DFT results

formula & symmetry & case & method & remark & volume [Å3/atom] & observed \\
\hline
tetragonal MgRb2GeO4 & No. 82 & - & SevenNet-l3i5 (machine-learned potential) & - & 17.4 & - \\
witherite (barium carbonate) & No. 62 & - & r2SCAN+rVV10 & - & 14.9 & volume 15.23 Å³/atom (298 K, diffraction) \\
monoclinic AgTl4Br3I2 & No. 12 & - & r2SCAN meta-GGA & - & 36.7 & - \\
cubic cadmium selenide & No. 216 & - & HSE06+D3 & - & 27.7 & CdSe (P63mc): volume 28.05 Å³/atom (diffraction) \\
PdSn & Pnma & - & PET-MAD-S 1.6 (machine-learned potential) & - & 19.6 & volume 18.74 Å³/atom (diffraction) \\
cubic CoSrNaH6 & No. 216 & - & SCAN & - & 10.4 & - \\
rhombohedral zinc cyanamide & No. 166 & ε_[1-100] = +2%, uniaxial & vdW-DF2 & - & 11.8 & unstrained ZnCN2 (I-42d): volume 13.16 Å³/atom (293 K, diffraction) \\
Hg4ZnSeTe4 & I-4m2 & - & AM05 & - & 31.7 & - \\
Nb0.233Ta0.767C & No. 225 & random-alloy phase & r2SCAN meta-GGA & - & 11.1 & - \\
K2Na5F & P-3m1 & - & r2SCAN meta-GGA & - & 36.3 & - \\
hexagonal palladium monotelluride & - & - & r2SCAN+rVV10 & - & 21.5 & volume 21.17 Å³/atom (diffraction) \\
KS & P63/mmc & started as wurtzite & r2SCAN meta-GGA & - & 41.0 & - \\
trigonal In6N4PAs & No. 156 & (0001) in-plane biaxial strain of +2% & r2SCAN meta-GGA & - & 19.4 & - \\
rhombohedral InCuAgAu2 & No. 160 & - & DFT (PBEsol) & - & 16.9 & - \\
orthorhombic AgHfSc & No. 63 & - & r2SCAN meta-GGA & - & 20.7 & - \\
trigonal NbHfC & No. 156 & - & r2SCAN meta-GGA & - & 15.1 & - \\
TiNbCo6 & Fm-3m & - & DFT-LDA & - & 11.0 & - \\
alpha-yttrium dicarbide & - & - & HSE06 hybrid DFT & - & 13.8 & volume 13.95 Å³/atom (diffraction) \\
monoclinic UCsO3Cl & No. 11 & - & r2SCAN meta-GGA & - & 23.1 & volume 22.59 Å³/atom (296 K, diffraction) \\
tetragonal Ti5B2Bi & No. 140 & - & r2SCAN meta-GGA & - & 15.2 & - \\
monoclinic Mo5Ta & No. 10 & ε_[100] = -2%, uniaxial & HSE06 hybrid DFT & - & 15.7 & - \\
monoclinic ScTe3 & No. 11 & - & r2SCAN+rVV10 & - & 29.9 & - \\
perovskite europium manganite & - & - & AM05 & - & 10.9 & volume 11.67 Å³/atom (diffraction) \\
tetragonal Fr2TeCl4 & No. 139 & - & r2SCAN+rVV10 & - & 39.3 & - \\
NaTlS2 & R-3m & - & r2SCAN meta-GGA & - & 22.2 & - \\
orthorhombic Sc3As2S & No. 71 & - & DFT-LDA & - & 18.4 & - \\
rhombohedral Al2Zn3S6 & No. 146 & - & HSE06 hybrid DFT & - & 21.1 & - \\
monoclinic Cd2Si2Bi3Sb & No. 5 & - & TM & doubtful: this method may have relaxed the cell to another structure than the given one & 30.9 & - \\
hexagonal HfSc2O & No. 194 & - & SevenNet-0 (machine-learned potential) & doubtful: it relaxed to a cell whose proportions differ from the given one's by over 8% & 18.0 & - \\
HfV2MoO6 & R3 & - & DFT (PBEsol) & doubtful & 10.7 & - \\
tetragonal Ni4CaSi6 & No. 121 & - & r2SCAN meta-GGA & - & 14.0 & - \\
rhombohedral GaSr3N3 & No. 160 & - & r2SCAN meta-GGA & - & 19.9 & GaSr3N3 (P63/m): volume 19.25 Å³/atom (235 K, diffraction) \\